{"formula": "scandium oxychloride", "sg": "P4/nmm", "xc": "r2SCAN", "net spin moment [Bohr magnetons per atom]": 0.00}
{"formula": "HfBe", "sg": "Cmcm", "xc": "r2SCAN", "formation energy per atom [eV/atom]": -0.10}
{"formula": "YWN3", "sg": "R3c", "xc": "r2SCAN", "average volume per atom [Å^3/atom]": 12.2}
{"formula": "HfSeTe", "sg": "P3m1", "case": "sheet, 1 layer", "xc": "PBE+D3(BJ)", "cleavage energy [J/m^2]": 0.46}
{"formula": "lithium chloride", "sg": "P6_3mc", "xc": "HSE06", "theoretical energy band gap [eV]": 7.35, "observed": "LiCl (phase not stated): band gap = 9.4 eV (minimum gap)"}
{"formula": "CaRu2Si2", "sg": "I4/mmm", "xc": "r2SCAN", "D_calc [g cm⁻³]": 5.88, "cohesive energy [eV/atom]": 5.59, "density of states at the Fermi level [per eV per atom]": 0.289}
{"formula": "scheelite-type holmium orthovanadate", "xc": "r²SCAN, of the electrons alone, at long wavelengths", "refractive index": 2.158, "birefringence magnitude": 0.101}
{"formula": "Rh2TiAl", "sg": "Fm-3m", "xc": "r2SCAN", "average volume per atom [Å^3/atom]": 14.0}
{"formula": "hexagonal titanium diboride", "case": "(0001) in-plane biaxial strain of -1.5%", "xc": "r2SCAN", "room-temperature resistivity [μΩ-cm]": 5.6, "observed": "unstrained TiB2 (P6/mmm): resistivity = 6.7 μΩ cm (single crystal, 298 K, 16.5 and 90 deg to growth axis)"}
{"formula": "TiP-type zirconium monoarsenide", "sg": "P6_3/mmc", "case": "at 16 gigapascals", "xc": "r2SCAN", "DOS within ~0.2 eV of EF [states/eV per atom]": 0.266}
{"formula": "Zn3Se3·8H2O", "sg": "P2_1", "xc": "r²SCAN+rVV10", "D_calc [g cm⁻³]": 3.02, "energy relative to the most stable decomposition products [meV/atom]": 26, "cohesive energy [eV/atom]": 3.44}
{"formula": "Cs2AgPbBr2Cl4", "sg": "I4/mmm", "xc": "r²SCAN with the coupling to phonons", "Sommerfeld constant γ from r2SCAN [mJ/(mol K²)]": 4.63}
{"formula": "Fe2TeSeS2", "sg": "Pm", "case": "2/2 SL", "xc": "MACE-MPA-0 (machine-learned potential)", "average volume per atom [Å^3/atom]": 15.9}
{"formula": "w-BN", "sg": "P63mc", "case": "-2% biaxial strain in the (10-10) plane", "xc": "PET-OMat-S (machine-learned potential)", "softest optical mode frequency at q = 0 (negative if unstable) [cm⁻¹]": 443.6, "direction-averaged lattice contribution to the thermal conductivity at 300 K [W/m·K]": 787.4, "phonon thermal conductivity perpendicular to the c-axis at 300 K [W/m·K]": 812.8, "lattice thermal conductivity κL along c at 300 K [W/m·K]": 736.8, "Tr(κL)/3 at 300 K with zero isotopic mass variance [W/m·K]": 1412, "observed": "unstrained BN (hexagonal, P63/mmc): thermal conductivity = 3 W/(m K) (along c, approximate value); unstrained BN (phase not stated): thermal conductivity = 60 W/(m K) (ceramic, 298 to 373 K), thermal conductivity = 390 W/(m K) (in the basal plane, 300 K, pyrolytic, parallel to layers, 95.6% dense)"}
{"formula": "ordered Ge0.5Si0.5O2", "sg": "I-4", "xc": "HSE06", "theoretical energy band gap [eV]": 6.78}
{"formula": "RhPS", "sg": "P213", "xc": "HSE06", "formation energy per atom [eV/atom]": -0.96}
{"formula": "ordered AlSb0.5P0.5", "sg": "P-4m2", "xc": "PBEsol", "isotropic aggregate VS [km/s]": 3.195, "θD^el [K]": 364.4}
{"formula": "tolovkite (IrSbS)", "sg": "P2_13", "xc": "r2SCAN", "average volume per atom [Å^3/atom]": 18.7, "observed": "IrSbS (Pca21): volume = 18.23 Å³/atom (diffraction)"}
{"formula": "CsPd2As2", "sg": "C2/m", "xc": "r2SCAN", "electrical resistivity due to phonon scattering at 300 K along the least resistive direction [μΩ-cm]": 29.82, "resistivity anisotropy ρ_max/ρ_min": 34.58, "phonon contribution to the resistivity at 77 K (Ziman formula, r2SCAN meta-GGA) [μΩ-cm]": 10.06, "temperature coefficient of the phonon-limited resistivity at 300 K in r2SCAN [% per K]": 0.35, "Drude momentum relaxation time at T = 300 K calculated with r²SCAN [fs]": 9.2, "Drude plasma frequency calculated with r2SCAN [eV]": 3.18}
{"formula": "La3Ac2Sb3As", "sg": "P6_3/mcm", "xc": "r2SCAN", "D_calc [g cm⁻³]": 7.29, "energy relative to the most stable decomposition products [meV/atom]": 81, "cohesive energy [eV/atom]": 4.62, "density of states at the Fermi level [per eV per atom]": 0.79}
{"formula": "β-molybdenum disilicide", "xc": "PBE", "remark": "doubtful: the gap is so narrow that the bands may be crossed or inverted", "theoretical direct gap Eg,dir [eV]": 0.539}
{"formula": "MgMnI5", "sg": "Cm", "xc": "r²SCAN+rVV10", "formation energy per atom [eV/atom]": -0.78}
{"formula": "Ni3InGa2", "sg": "P6/mmm", "xc": "r2SCAN", "average volume per atom [Å^3/atom]": 14.8}
{"formula": "CoZrTa3Se4", "sg": "Pbam", "xc": "r2SCAN", "formation energy per atom [eV/atom]": -0.83}
{"formula": "cristobalite-type boron phosphate", "case": "start: r²SCAN", "xc": "G0W0@r²SCAN", "smallest direct quasiparticle gap from G0W0 on top of r2SCAN [eV]": 11.51, "difference between the direct and fundamental band gaps (G0W0 from r2SCAN) [eV]": 0.26}
{"formula": "CsReO2F4", "sg": "Cm", "xc": "r²SCAN+rVV10", "theoretical energy band gap [eV]": 3.60}
{"formula": "Hg2HfI5Cl", "sg": "P1", "xc": "vdW-DF3-opt2", "net spin moment [Bohr magnetons per atom]": 0.00}
{"formula": "Ba2Pt", "sg": "Pnma", "case": "non-spin-polarized", "xc": "r2SCAN", "D_calc [g cm⁻³]": 5.81, "cohesive energy [eV/atom]": 3.97, "density of states at the Fermi level [per eV per atom]": 0.415}
{"formula": "KLaO2", "sg": "R-3m", "xc": "PET-OMAD-S (machine-learned potential)", "remark": "without LO-TO splitting", "highest optical phonon frequency at Γ [cm⁻¹]": 400}
{"formula": "LuCuSe2", "sg": "Pnma", "xc": "r²SCAN+D4", "formation energy per atom [eV/atom]": -1.35}
{"formula": "Ba2AlNbO6", "sg": "Fm-3m", "case": "temperature: 600, doping: 21", "xc": "r²SCAN's bands with HSE06's correction to the gap (with spin-orbit coupling)", "theoretical Eg with SOC (negative values indicate band overlap) [eV]": 4.46}
{"formula": "cubic gallium phosphide", "xc": "evGW0 from r²SCAN", "minimum vertical QP gap in eigenvalue-only self-consistent GW with fixed W (evGW0) [eV]": 2.99, "observed": "smallest direct gap = 2.9 eV (extrapolated to 0 K, photoconductivity)"}